First-principles data

Ca2AgAlTe4 in I-42m | r²SCANh | calculated band gap: 2.52 eV
orthorhombic MgSiN2 in Pna21, +0.75% biaxial strain in the (100) plane | DFT-HSE06 | calculated band gap: 5.46 eV; vs measured: unstrained MgSiN2 (Pna21): band gap = 5.6 eV (X-ray emission and absorption)
NaCuS2 in Pnnm | DFT-HSE06 | calculated band gap: 1.40 eV
Bi3RhO7 in C222_1 | DFT-r2SCAN | calculated band gap: 0.00 eV
ordered CoVSe1.5S1.5 in P-1, SL with (m, n) = (2, 2) | DFT-HSE06 (remark: doubtful) | calculated band gap: 0.35 eV
K3BiCd2O6 in C2/m | DFT-HSE06 | calculated band gap: 2.54 eV
Y2ScAs3 in I4/mmm | DFT-HSE06 | calculated band gap: 0.00 eV
C11H7Co2N3O7 in P-1 | DFT-HSE06 | calculated band gap: 3.77 eV
Hg3Se2Cl2 in I2_13, at the lattice parameters of Hg3Te2Cl2 | HISS+SOC | calculated band gap: 3.35 eV; vs measured: unstrained Hg3Se2Cl2 (I213): band gap = 3.2 eV (diffuse reflectance)
Bi4Se2S in R-3m, at 4.5 GPa | BEEF-vdW | calculated band gap: 0.00 eV
Au5Cu3 in I4mm, at 8 gigapascals | HSE03 | calculated band gap: 0.00 eV
ZnAl2VO6 in C2/c | r²SCAN+U | calculated band gap: 1.34 eV
Sr3Sn4Sb in I4/mcm | DFT-r2SCAN | calculated band gap: 0.00 eV
Mg5NiIn in P4/mmm, -0.75% isotropic strain within the (001) plane | DFT (LDA) | calculated band gap: 0.00 eV
Rb2TaBr6 in Fm-3m | DFT-HSE06 | calculated band gap: 1.11 eV
gallium tantalate in Pnc2 | DFT-HSE06 | calculated band gap: 5.12 eV; vs measured: GaTaO4 (P2/c): band gap = 4.61 eV (powder, diffuse reflectance)
LaAuAs in I41md | HISS | calculated band gap: 0.00 eV
HgNbBr6 in C2/m | DFT-HSE06 | calculated band gap: 1.94 eV
C9H3BCl4F2N2 in P-1 | HSE06+D3(BJ) | calculated band gap: 2.05 eV
Na2InPS4 in I-42m | DD-r²SCANH | calculated band gap: 3.68 eV
ordered Cd0.8Zn0.2S in I-4 | DFT-HSE06 | calculated band gap: 2.32 eV
Y3IrO6 in R-3 | DFT-HSE06 | calculated band gap: 3.85 eV
YCu4Ga in F-43m | DFT-HSE06 | calculated band gap: 0.00 eV
Gd3YFe4O12 in Pm | DFT-HSE06 | calculated band gap: 3.64 eV